Computed values

Q: What does r2SCAN+rVV10 give for In2ClF (P2_1/m, No. 11)?
A: The average Bader volume of In is 25.6 Å³, the average Bader volume of Cl is 29.0 Å³ and the average Bader volume of F is 14.3 Å³.

Measurements on Si3N4 (P31c) find a refractive index of 2.1 (α, single crystal). Measurements on Si3N4 (phase not stated) find an electronic permittivity of 4.
Task: estimate the PBEsol result for alpha-Si3N4 (P31c).
Answer: lowest Γ-point phonon frequency excluding acoustic modes (imaginary reported as negative) 190.9 1/cm, mean electronic dielectric constant ε∞ 4.329, orientationally averaged refractive index in the long-wavelength limit 2.080 and birefringence Δn (ne − no) -0.017

Q: What does r2SCAN+U give for MoHfGaO6 (P4_2nm, No. 102)?
A: The highest spin moment in any atom-centred sphere is 0.55 Bohr magnetons, the avg. spin splitting (VBM − 1 eV to VBM) is 0.033 eV, the mean spin splitting ⟨ΔEs⟩ of the empty bands (lowest 1 eV) is 0.045 eV and the total energy of the lowest non-AM ordering minus that of the lowest AM ordering is 0.1 meV per magnetic atom.

In the lab, PtZrGe (Pnma) shows a volume of 16.91 Å³/atom (295 K, diffraction).
Q: What does r²SCAN give for PtZrGe (Pnma, No. 62)?
A: The atomic volume is 17.1 Å3/atom.

Task: estimate the PBEsol result for InZn3LaBa (P3m1, No. 156).
Answer: B0 40 GPa

Q: What does r²SCAN give for Cu2AuAl (P4/mmm)?
A: The DOS at the Fermi level (SOC included) is 0.29 per eV per atom.

Q: What does r2SCAN shifted to the HSE06 gap give for SnCa3H2 (Cmcm, No. 63)?
A: The calculated absorption onset energy minus bandgap is 0.67 eV, the energy at which direct absorption first reaches 10 per micrometre is 1.57 eV, the absorption coefficient at 589 nm from direct transitions is 67 per μm and the ideal solar cell efficiency for a 0.5 μm thick absorber with direct absorption only is 10.2 %.

Task: estimate the r²SCAN result for ZnPtSc (Cmcm, No. 63).
Answer: 300 K resistivity of 8-nm-wide square nanowires calculated with the r²SCAN functional 18.1 μΩ cm